Computed values

With r2SCAN meta-GGA, we obtain for Cu4AuSi in Imma, no. 74 a resistivity times mean free path along worst axis of 12.6 ×10⁻¹⁶ Ω m².
With WC, we obtain for Li2CdIn in F-43m, no. 216 a theoretical band gap of 0.0 eV.
With r²SCAN+rVV10, we obtain for Ca3Al2Sb4 in C2/c, no. 15 an electron mass (at 2° from the normal to the bc plane) of 0.52 m_e, an electron mass (along b) of 0.58 m_e and an electron mass (at 2° from c) of 0.79 m_e.
With a dielectric-dependent hybrid + SOC, we obtain for the interface of AgSbO3 with BiSc0.75Al0.25O3, coherently strained to (001)-oriented AgSbO3 a hole barrier from the first layer into the second of -0.168 eV, a theoretical first layer's gap of 1.001 eV and a theoretical second layer's gap of 3.415 eV.
With HSE06 hybrid DFT, we obtain for Re on Ge's site in amorphous GeO2 (remark: this method missed its lab check; a learned potential made the glass) a standard deviation over sites of the vertical level above valence band (charge +2 to +1) of 0.48 eV, a standard deviation over sites of the vertical level above valence band (charge +1 to +2) of 0.10 eV, a standard deviation over sites of the vertical level above valence band (charge +1 to 0) of 0.24 eV, a standard deviation over sites of the vertical level above valence band (charge 0 to +1) of 0.30 eV, a standard deviation over sites of the vertical level above valence band (charge 0 to -1) of 0.31 eV and a standard deviation over sites of the vertical level above valence band (charge -1 to 0) of 0.24 eV.
Calculations on BePbPSb in Cc, no. 9 (constrained to the BeSnPSb lattice) with r2SCAN meta-GGA yield a density of states within about 0.2 eV of the Fermi level of 0.080 states/eV per atom, a shear modulus (Hill average) of 36.33 GPa, a Young's modulus (Hill average) of 92.57 GPa, a Poisson's ratio (Hill average) of 0.274, a longitudinal speed of sound in a polycrystal of 4.246 km/s and a transverse speed of sound in a polycrystal of 2.369 km/s.
Calculations on Rb4TlLa3O8 in R-3m with HSE06 hybrid DFT yield a theoretical band gap of 2.5 eV.
With r²SCAN+U, we obtain for Cs2NaCeBr6 in Fm-3m an energy above hull of 2 meV/atom and a density of 3.92 g/cm³.
Calculations on Sr2Cu(PO4)2 in C2/m (at 600 K) with r2SCAN meta-GGA yield a lattice thermal conductivity within one 100 nm grain (a) of 1.4 W/(m K), a lattice thermal conductivity within one 100 nm grain (b) of 1.8 W/(m K) and a lattice thermal conductivity within one 100 nm grain (c) of 1.2 W/(m K).
With SCAN, we obtain for K2TaRuO6 in Fm-3m, no. 225 (remark: not the ground state; doubtful: the run may have ended in a false, metastable or unconverged electronic or spin state) a net magnetic moment of 0.0 μB per atom.
With HSE06 hybrid DFT, we obtain for Fe3O2(BO3) ludwigite in Pnma, no. 62 a sizes of the largest moments within atomic spheres (Fe) of 4.01 μB and a sizes of the largest moments within atomic spheres (O) of 0.10 μB. When it is measured, the ordered moment is 3.3 μB (low-temperature charge-ordered ludwigite, doubled c, for Fe, 10 K, neutron powder diffraction).
With HSE06 hybrid DFT, we obtain for NiInTiS3 in P2_1/m, no. 11 a theoretical band gap of 0.2 eV.
With r²SCAN+rVV10, we obtain for Rb3TbSc2Se6 in C2/m (remark: 4f levels left out) an energy above hull of 7 meV/atom and a density of 4.81 g/cm³.
With r²SCAN+rVV10, we obtain for Tl2CeNp2S6 in C2/m, no. 12 a magnetisation of 0.29 T.
Calculations on AlVO3 in R-3 with r²SCAN+U+rVV10 yield a density of 4.51 g/cm³ and an energy above competing phases of 24 meV/atom.
Calculations on BaMg2S3 in C2/m, no. 12 with r²SCAN+rVV10 yield a theoretical band gap of 2.4 eV.